Q: What does r2SCAN+rVV10 give for orthorhombic zinc metaborate (Ibam, No. 72)?
A: The computed band gap is 4.75 eV.

Task: estimate the DFT (r2SCAN) result for rock-salt strontium sulfide.
Answer: computed band gap 2.93 eV
When it is measured, the band gap is 4.1 eV.

Task: estimate the DFT (PBEsol) result for tetragonal SrIr2As2 (I4/mmm, No. 139).
Answer: computed band gap 0.00 eV

Q: What does HSEsol give for wurtzite mercury sulfide (P63mc, No. 186)?
A: The computed band gap is 0.40 eV.
Measurements on HgS (α (cinnabar), P3121) find a band gap of 2.03 eV (298 K, direct).

Task: estimate the DFT (r2SCAN) result for Cu2ZnTiS4 (Pmn21).
Answer: computed band gap 1.05 eV

Task: estimate the hybrid DFT (HSE06) result for monoclinic BiBeHBO4(OH) (Cc, No. 9).
Answer: computed band gap 5.40 eV

Task: estimate the hybrid DFT (HSE06) result for rhombohedral cadmium metasilicate (R-3c, No. 167).
Answer: computed band gap 4.51 eV
Measurements on CdSiO3 (P21/c) find a band gap of 5.1 eV (powder, 10 K, synchrotron UV-VUV luminescence excitation edge).

Task: estimate the hybrid DFT (HSE06) result for monoclinic Ga2AlAs3 (Pm, No. 6).
Answer: computed band gap 1.77 eV